According to r2SCAN+U, Mn2GeO4 in Pnma has a volume of 12.2 Å³ per atom.
According to DFT-r2SCAN, TaRuZn in Cmcm has a volume of 15.4 Å³ per atom.
According to DFT-r2SCAN, Mg3Ga3Sn in P6_3/m has a volume of 20.1 Å³ per atom.
According to optPBE-vdW, IrPdCuGa in F-43m (at 2.5 GPa) has a volume of 13.9 Å³ per atom.
According to DFT-r2SCAN, Rb2Mg(TeO3)2 in R-3m has a volume of 17.6 Å³ per atom.
According to DFT-r2SCAN, a statistically disordered mixed crystal of Al4C2.875Si0.125 in R-3m has a volume of 11.8 Å³ per atom.
At the SevenNet-l3i5 (machine-learned potential) level, In3Sc2Au2Zn in P-4m2 shows a volume of 20.1 Å³ per atom.
According to DFT-PBEsol, Ga2In3N5 in I4/mmm has a volume of 11.5 Å³ per atom.
At the r2SCAN+U+rVV10 level, CoInCl6 in C2 shows a volume of 23.2 Å³ per atom.
At the HSE06+D3(BJ) level, In3Ga3SSe5 in Cm (+0.5% biaxial strain in the (001) plane) shows a volume of 25.7 Å³ per atom.
At the DFT-r2SCAN level, LaAuGa4 in P21/m shows a volume of 20.1 Å³ per atom.
At the DFT-r2SCAN level, MgCoCrO4 in P4_122 shows a volume of 10.1 Å³ per atom.
At the MS-PBEl level, PuPd3C in Pm-3m shows a volume of 15.7 Å³ per atom.
At the DFT-PBEsol level, AgNiIn2 in P3m1 shows a volume of 18.6 Å³ per atom.
According to DFT-r2SCAN, Ba2Ag5BiS6 in C2/m has a volume of 23.7 Å³ per atom.
According to PET-OMAD-S+D3(BJ) (machine-learned potential), Ag2GaAlSe4 in I-42m has a volume of 23.4 Å³ per atom.
According to DFT-r2SCAN, cubic SrVO3 in Pm-3m has a volume of 11.3 Å³ per atom. Experimentally, SrVO3 (Pm-3m) has a volume of 11.35 Å³/atom (diffraction).
According to DFT-r2SCAN, Pt3Cu7 in C2/m has a volume of 12.7 Å³ per atom.
According to r2SCANh, In12Ga11Si2P23 in P1 has a volume of 22.7 Å³ per atom.
At the BEEF-vdW level, In6S7 in P21/m shows a volume of 24.7 Å³ per atom. In the lab, it shows a volume of 22.86 Å³/atom (diffraction).
According to PET-OMat-S (machine-learned potential), CrFe5Al2 in I4/mmm (+2.4% uniaxial strain along [001]) has a volume of 11.5 Å³ per atom.
According to rev-vdW-DF2, As2SSe2 in C2/m (at 0.5 GPa) has a volume of 22.6 Å³ per atom.
At the r2SCAN+rVV10 level, Na2UPu2S6 in C2/m shows a volume of 25.2 Å³ per atom.
At the SevenNet-0 (machine-learned potential) level, SrMnCoAs2 in F222 shows a volume of 19.0 Å³ per atom.